[experimental] SrAlGe (P-6m2, Z = 1, single crystal, 160 K, single-crystal X-ray diffraction): unit cell volume = 75.38 Å³, or 25.13 Å³ per atom
[experimental] Sc2NiIr5B2 (P4/mbm, 20 atoms per cell, 298 K): unit cell volume = 263.2 Å³, or 13.16 Å³ per atom
[experimental] ZrNi2Ga (L2_1 Heusler, Fm-3m, 16 atoms per cell, polycrystal, 300 K, powder XRD Rietveld): unit cell volume = 226.8 Å³, or 14.17 Å³ per atom
[experimental] FeO (wüstite, rock-salt, Fm-3m, Z = 4, non-stoichiometric, iron-deficient): unit cell volume = 80.06 Å³, or 10.01 Å³ per atom